Computed values

We ran DFT-HSE06 on SrSeO4 (space group Cmce) and found that its calculated direct band gap is 6.12 eV and its calculated energy gap including spin-orbit interaction is 5.91 eV.
We ran DFT-HSE06 on wolframite InNbO4 and found that its calculated direct band gap is 4.94 eV.
We ran DFT-r2SCAN on monoclinic NaLi2Nb3N6 (space group C2/m, monoclinic) and found that its calculated direct band gap is 1.50 eV.
When tetragonal Ca4P2O (space group I4/mmm, tetragonal) is calculated with DFT-r2SCAN, the calculated direct band gap is 1.85 eV.
We ran DFT-HSE06 on orthorhombic BaAu2SiTe4 (space group I222, orthorhombic) and found that its calculated direct band gap is 0.53 eV, its calculated energy gap including spin-orbit interaction is 0.52 eV and its calculated minimum vertical band gap in the presence of SOC is 0.52 eV.
When rhombohedral Li7N2I (space group R3m, rhombohedral) is calculated with DFT-HSE06, the calculated direct band gap is 2.93 eV, the calculated energy gap including spin-orbit interaction is 2.87 eV and the calculated minimum vertical band gap in the presence of SOC is 2.91 eV.
When tetragonal OsOCl3 (space group P4_2/mnm, tetragonal) is calculated with r²SCAN+rVV10, the calculated direct band gap is 0.34 eV and the calculated energy gap including spin-orbit interaction is 0.21 eV.
We ran DFT-HSE06 on Li4Ca2MgSi2N6 (space group C2/m) and found that its calculated direct band gap is 4.63 eV.
When AgGaP2Se6 (space group Pbca) is calculated with DFT-HSE06, the calculated direct band gap is 2.49 eV and the calculated energy gap including spin-orbit interaction is 2.48 eV. When it is measured, the band gap is 2.6 eV (α, orthorhombic).
We ran DFT-r2SCAN on monoclinic Na2CaHgF8 (space group P2/m, monoclinic) and found that its calculated direct band gap is 0.18 eV and its calculated energy gap including spin-orbit interaction is 0.10 eV.
We ran DFT-HSE06 on triclinic C12H12O3 (space group P-1, triclinic) and found that its calculated direct band gap is 3.10 eV and its calculated energy gap including spin-orbit interaction is 3.02 eV.
We ran DFT-HSE06 on orthorhombic Na3NpO4(OH)2 (space group Fdd2, orthorhombic) and found that its calculated direct band gap is 3.59 eV, its calculated energy gap including spin-orbit interaction is 3.14 eV and its calculated minimum vertical band gap in the presence of SOC is 3.15 eV.
We ran r²SCAN+U on Mn2FeAlO6 (space group R3) and found that its calculated direct band gap is 1.15 eV.
We ran HSE06 with spin-orbit coupling on cubic GaAs (r2SCAN-optimized structure) and found that its calculated direct band gap is 1.24 eV. In the lab, it shows a band gap of 1.42 eV (zincblende, 300 K, spectroscopic ellipsometry).
We ran r²SCAN+rVV10 on CsTaBr6 (space group F-43m) and found that its calculated direct band gap is 2.16 eV and its calculated energy gap including spin-orbit interaction is 2.02 eV.
When orthorhombic SrHfO3 (space group Cmcm, orthorhombic) is calculated with DFT-HSE06, the calculated direct band gap is 5.62 eV, the calculated energy gap including spin-orbit interaction is 5.58 eV and the calculated minimum vertical band gap in the presence of SOC is 5.59 eV. Measurements on SrHfO3 (Pnma) find a band gap of 6.1 eV (film, spectroscopic ellipsometry). Measurements on SrHfO3 (cubic perovskite, Pm-3m) find a band gap of 6.1 eV.